Simulation summary

Zr3O(0001)/WS2(0001) stack
functional: r2SCAN+rVV10
remark: this method failed a lab check: work of separation
interface separation energy: 2.39 J m-2

ScZn2Al in P4/mmm
functional: r2SCAN
average volume per atom: 17 Å³/atom

trigonal Cs2KPb3Po(CO3)2F3 in P3m1
functional: r2SCAN
ΔE_f: -1.8 eV per atom

orthorhombic AgBi3 in Imm2
functional: r2SCAN+rVV10
theoretical density: 10.6 g/cc

orthorhombic strontium thioaluminate in Fddd, S interstitial
functional: r2SCAN with HSE06 band edges
zero-phonon line energy E_ZPL for capture of an electron by the defect with charge -1: 2.64 eV
lattice relaxation energy for electron capture by the -1 charge state: 0.80 eV
mean phonon energy ħω for electron capture at q = -1: 32 meV
HR factor S, lower limit (e⁻ capture, charge state -1): 25.5
classical ΔE_b for nonradiative electron capture at charge -1: 1.05 eV
emission maximum assuming radiative electron capture by a center of charge -1: 1.84 eV

K2CuGa3Se6 in C2/c
functional: r2SCAN
average volume per atom: 26 Å³/atom
measured: volume = 26.18 Å³/atom (293 K, diffraction)

melt-quenched amorphous Ta2O5, Cu replacing Ta, site-to-site average
functional: HSE06
remark: this method missed its lab check; a learned potential made the glass
vertical trap depth below the conduction band edge for q = -1 → 0: 4.58 eV
vertical defect level above E_v, charge state -1 to -2: 4.90 eV
vertical trap depth below the conduction band edge for q = -1 → -2: -0.01 eV
vertical defect level above E_v, charge state -2 to -3: 2.98 eV
vertical trap depth below the conduction band edge for q = -2 → -3: 1.90 eV

NiGa2Cl8 in C2/c
functional: r2SCAN+U+rVV10
K/μ: 1.72
longitudinal elastic wave velocity (v_l): 2.86 km s⁻¹
transverse speed of sound: 1.64 km s⁻¹
average sound velocity: 1.82 km s⁻¹
characteristic Debye temperature Θ: 187 K
κ_min: 0.41 W m⁻¹ K⁻¹

orthorhombic Ca3Mg4Au4 in Immm
functional: r2SCAN
lightness (L*): 88
CIE 1976 a* coordinate: 1
CIELAB b*: 8
C* (CIELAB color): 8

CrVS4 in P-6m2
functional: r2SCAN+rVV10
Cr root mean square displacement (1D RMSD) at 298 K: 0.077 Å
V root mean square displacement (1D RMSD) at 298 K: 0.078 Å
S root mean square displacement (1D RMSD) at 298 K: 0.085 Å

BaAlF5 in P21/c, self-trapped hole
functional: r2SCAN
stabilisation energy of the self-trapped state: 1.93 eV
energy level above the valence band maximum: 4.66 eV
distortion energy E_dist: 2.73 eV

tetragonal LaMnFeC2 in I-4m2
functional: r2SCAN with spin–orbit coupling
MAE/V: 1.52 MJ/m³
magnetic anisotropy ΔE: 0.30 meV per magnetic atom
μ₀H_a: 7.7 T
κ (magnetic hardness): 2.78
theoretical limit of the magnetic energy product (BH)_max: 49 kJ/m³
spin magnetization: 0.50 T

monoclinic C14H18Ag2Br4N2 in P21/c
functional: r2SCAN+rVV10
energy separation ΔE to the next valence band: 0.00 eV

trigonal Ga3NAs2 in P3m1, (10-10) plane strained biaxially by -1.2%
functional: PBEsol
remark: without LO-TO splitting
highest phonon wavenumber at q = 0 (without LO–TO splitting): 576 1/cm

CeRuSiH in P4/nmm
functional: r2SCAN
density of states at the Fermi level: 0.50 per eV per atom

triclinic BaPdSc4O4(OH)8 in P-1
functional: r2SCAN+rVV10
calculated band-gap energy: 1.9 eV

monoclinic CsTl2U3S8 in Cm
functional: r2SCAN+rVV10
energy separation between the spin-up and spin-down valence band maxima: 1.03 eV
spin splitting between the conduction band edges: 1.00 eV

(110) orthorhombic UPd2Ga surface in Pnma, PdGa termination above U
functional: r2SCAN
local moment on the uranium atoms nearest the surface: 2.65 μB

tetragonal CoPt2Pd2 in I4/mmm
functional: PBEsol+DMFT
maximum long-time d-shell magnetic moment in the paramagnetic phase: 1.505 μB
maximum equal-time d-shell moment: 1.903 μB
ratio of the quasiparticle effective mass to the band mass: 2.248

IrSn2 on AlN(10-10)
functional: r2SCAN
γ_int: 2.69 J m-2

tetragonal Sc5Ni2As in I4/mcm
functional: r2SCAN
average Bader volume of Sc: 13.0 Å^3
average Bader volume of Ni: 24.9 Å^3
average Bader volume of As: 32.0 Å^3

Bi4SiTe7 in P-3m1
functional: r2SCAN+rVV10
bulk modulus K: 32 GPa

monoclinic CrAu5 in C2/m
functional: mTASK
electronic DOS in a window of about ±0.4 eV centered on the Fermi energy: 0.286 states/eV per atom
maximum local spin moment: 4.156 μB

orthorhombic RuNO2F6 in Cmmm, under 1.5 GPa pressure
functional: r2SCAN+D3(BJ)
lowest optical phonon frequency at Γ (imaginary shown as negative): -29.94 1/cm